First-principles data

Calculations on antisite copper on the zinc sublattice (Cu_Zn) in GaZnCuSe3 (space group Cm, No. 8) (at the chemical potential limit most favorable to the defect) with r2SCAN with HSE06 band edges yield a defect formation energy ΔH_D,q (q = 0, E_F = E_V) of 0.05 eV and a defect formation energy ΔH_D,q (q = -1, E_F = E_V) of 0.45 eV.
Calculations on HfCs2F6 (space group P-3m1, No. 164) with PBE0 yield a lattice constant a of 6.471 Å and a unit-cell edge length c of 5.089 Å. Experiment gives HfCs2F6 (P-3m1) a = 6.39, c = 5 Å (diffraction).
Calculations on K2Mg2Be3F12 (space group P213) with r²SCAN yield a minimum beryllium–fluorine bond distance d_min of 1.53 Å, a minimum magnesium–fluorine bond distance d_min of 1.96 Å and a minimum potassium–fluorine bond distance d_min of 2.79 Å.
With HSE, we obtain for NiLiF4 (space group P21/c, No. 14) a calculated band-gap energy of 3.05 eV.
Calculations on Ti2CoGa3 (space group P63/mmc) with r²SCAN yield a CIE 1976 lightness of 78, a redness (a*) of -1, a b* (CIELAB color) of 4 and a chroma C* of 4.
With r²SCAN, we obtain for GaLa2Ge3 (space group Pmm2, No. 25) a reflectance dip wavelength of 420 nm and a reflectivity at the bottom of the spectral dip of 44 %.
Calculations on free holes in Y3Ba2Si2O8F5 (space group Pba2, No. 32) with r2SCAN + spin-orbit coupling (remark: The holes are so heavy that they may hop rather than move in bands, which the calculation assumes) yield a thermoelectric power at 600 K and a carrier density of 1e+18 cm⁻³ of 768 μV/K, a thermoelectric power at 600 K and a carrier density of 1e+19 cm⁻³ of 570 μV/K, a thermoelectric power at 600 K and a carrier density of 1e+20 cm⁻³ of 371 μV/K and a thermoelectric power at 600 K and a carrier density of 1e+21 cm⁻³ of 167 μV/K.
Calculations on the HgRb2AsBr6(211) surface (space group Fm-3m, No. 225) with r2SCAN+rVV10 yield a workfunction of 4.70 eV.
Calculations on GaInSSe (space group R3m, No. 160) with r2SCAN+D3(BJ) yield a hole effective mass (harmonic mean over directions) of 0.371 m_0.
Calculations on Cu4Sn2S2TeSe3 (space group P1) with r²SCAN yield a volume per atom of 23.0 A^3/atom.
With HSE, we obtain for V7Ba8O22 (space group C2/m, No. 12) a max. abs. magnetic moment per V atom (within atomic spheres) of 1.50 μB.
Calculations on the (100) surface of Cu3Se2 (space group P-421m) (ending in half a plane of Cu over Cu and Se) with r²SCAN yield an E_surf of 0.53 J m⁻².